Calculated properties

Q: What does HSE06 give for HgO (space group P3221)?
A: The theoretical smallest direct gap is 2.61 eV.

Q: What does r2SCAN give for LiAgF3 (space group P-1)?
A: The theoretical smallest direct gap is 0.94 eV.

Task: estimate the r²SCAN+D4 result for As5 Br5 N2 S8 (space group P1).
Answer: theoretical smallest direct gap 1.34 eV

Q: What does HSE06 give for Ba2 K1 La1 S4 (space group Cmmm)?
A: The theoretical smallest direct gap is 3.28 eV.

Q: What does HSE06 give for chalcopyrite AgGaSe2 (space group I-42d)?
A: The theoretical smallest direct gap is 1.39 eV, the D_calc is 5.54 g/cc and the E_compound − E_competing phases is -65 meV atom⁻¹.
Measurements on AgGaSe2 (I-42d) find a band gap of 1.76 eV (single crystal, 295 K, optical absorption edge) and a density of 5.84 g/cm³ (chalcopyrite, X-ray).

Q: What does r2SCAN give for CuCrCl4 (space group P1)?
A: The theoretical smallest direct gap is 0.71 eV.

Q: What does HSE06 give for sodium phosphide (Na3P) (space group Fm-3m)?
A: The theoretical smallest direct gap is 1.41 eV.

Task: estimate the HSE06 result for Au1 Ba2 Li1 Sb2 (space group Pmmn).
Answer: theoretical smallest direct gap 0.70 eV

Task: estimate the r²SCAN+U result for NaVWCl6 (space group P312).
Answer: theoretical smallest direct gap 3.42 eV

Q: What does HSE06 give for Cs5Au3O2 (space group Pbam)?
A: The theoretical smallest direct gap is 1.82 eV.

Q: What does HSE06 give for Cs3 F6 Ga1 (space group Fm-3m)?
A: The theoretical smallest direct gap is 8.31 eV.

Task: estimate the r2SCAN result for La4 N2 O2 Se1 (space group R3m).
Answer: theoretical smallest direct gap 2.30 eV

Q: What does HSE06 give for ordered Hg0.5Cd0.5S (space group R3m)?
A: The theoretical smallest direct gap is 1.12 eV.

Q: What does HSE06 give for thallium(I) fluoride-I?
A: The theoretical smallest direct gap is 3.84 eV.

Q: What does HSE06 give for Cl1 F3 Sr2 (space group P-3m1)?
A: The theoretical smallest direct gap is 7.57 eV.

Task: estimate the PBE result for Cu5 S4 Y1 (space group C2/c).
Answer: theoretical smallest direct gap 1.21 eV

Task: estimate the HSE06 result for Hg2 Mo2 O7 (space group P-1).
Answer: theoretical smallest direct gap 3.67 eV

Task: estimate the HSE06 result for Be2 N2 Zn1 (space group R-3m).
Answer: theoretical smallest direct gap 2.88 eV, D_calc 4.17 g/cc and E_compound − E_competing phases 160 meV atom⁻¹

Q: What does r²SCAN+rVV10 give for NaLiGeS3 (space group Cc)?
A: The theoretical smallest direct gap is 3.09 eV.

Q: What does HSE06 give for Ag1 Hg1 I1 S1 (space group Pmma)?
A: The theoretical smallest direct gap is 2.41 eV.

Task: estimate the r2SCAN result for EuYBrF4 (space group I4/mmm).
Answer: theoretical smallest direct gap 1.54 eV

Task: estimate the HSE06 result for B1 Ge1 Li1 O4 (space group I-4).
Answer: theoretical smallest direct gap 7.08 eV

Task: estimate the HSE06 result for Au3 K3 Sb2 (space group R-3m).
Answer: theoretical smallest direct gap 1.55 eV

Q: What does r2SCAN give for Br3 H3 Pd1 Rb2 (space group P31m)?
A: The theoretical smallest direct gap is 3.62 eV.